First-principles data

In experiments on Fe2B (I4/mcm), the density is 7.3 g/cm³ (298 K). With PBE, we obtain for Fe2B (iron boride) (space group Pnnm, no. 58) a density of 6.76 g cm⁻³, a signed distance to the hull of all other phases (positive above) of 262 meV atom⁻¹, an E_coh per atom of 5.41 eV per atom and a density of states at the Fermi level of 0.63 per eV per atom.
In the lab, AgBr (Fm-3m) shows a volume of 24.07 Å³/atom (diffraction). Calculations on AgBr (space group Pm-3m) with HSE06 yield an average volume per atom of 29 Å³ per atom.
Calculations on Zr2RuAl3 intermetallic (space group P63/mmc, no. 194) with r²SCAN yield an E_form of -0.7 eV per atom.
With MACE-MPA-0 (machine-learned potential), we obtain for HfTaNbN3 (space group I4mm) a lowest zone-center optical phonon frequency (negative if imaginary) of 81.76 cm⁻¹.